Simulation summary

| formula | symmetry | system | functional | result | experimental value |
|---|---|---|---|---|---|
| RhCuAl | F-43m | - | r2SCAN | cell volume per atom 15 Å3/atom | - |
| Mn2FeH6 | Fm-3m | - | r2SCAN | net spin moment 0.0 Bohr magnetons per atom | - |
| BaGaSiH | P3m1 | - | HSE06 | computed minimum direct band gap 1.52 eV; crystallographic density D_x 4.74 g/cm3; decomposition energy (negative if stable) -17 meV per atom | - |
| LiBC2 | Cmcm | - | r2SCAN | cell volume per atom 8 Å3/atom | - |
| RhHg4 | Im-3m | - | PBEsol | cell volume per atom 24 Å3/atom | - |
| GeSi3 | P-4m2 | biaxial ε_∥ = -1.6%, (001) plane | PBEsol | cell volume per atom 20 Å3/atom | - |
| LaInGa | P-6m2 | biaxial ε_∥ = +1.5%, (10-10) plane | PBEsol | cell volume per atom 26 Å3/atom | - |
| Mg2Si | Fm-3m | -1.5% uniaxial deformation along [001] | PBEsol | cell volume per atom 21 Å3/atom | unstrained Mg2Si (Fm-3m): volume = 21.34 Å³/atom (diffraction) |